DFT results

| compound | space group | system | theory | volume [Å³/atom] | measured |
|---|---|---|---|---|---|
| Pd₈AuZn₂ | C2/m | - | r²SCAN | 15 | - |
| YZrN₂ | C2/m | - | r²SCAN | 13 | - |
| NiRu₄Ir₇ | P-1 | - | r²SCAN | 14 | - |
| Ag₂CO₃ | P2₁/m | at 2.5 GPa | LDA | 11 | Ag2CO3 (P21/m) at ambient pressure: volume 12.57 Å³/atom (diffraction) |
| CdS | R3m | +0.75% biaxial strain in the (0001) plane | r²SCAN | 26 | unstrained CdS (F-43m): volume 24.81 Å³/atom (diffraction) |
| AgReBr6 | R-3 | - | r²SCAN+rVV10 | 27 | - |
| Se | C222₁ | -3% uniaxial strain along [010] | rev-vdW-DF2 | 28 | unstrained Se (P21/c): volume 29.81 Å³/atom (299 K, diffraction) |
| Sb4TeSe3Cl4 | P3m1 | -0.8% biaxial strain in the (0001) plane | rVV10 | 29 | - |
| IrPd2NiSi4 | Pm | - | MACE-MPA-0 (machine-learned potential) | 14 | - |
| L12 ScAl3 | Pm-3m | - | r²SCAN | 17 | - |
| hcp Cu | P63/mmc | +4.5% biaxial strain in the (0001) plane | PBEsol | 12 | unstrained Cu (Fm-3m): volume 11.83 Å³/atom (diffraction) |
| beta-MgMoO₄ | C2/m | - | PET-MAD (a learned potential that was trained on r²SCAN), at its own relaxed structure and not DFT's | 13 | volume 13.23 Å³/atom (293 K, diffraction) |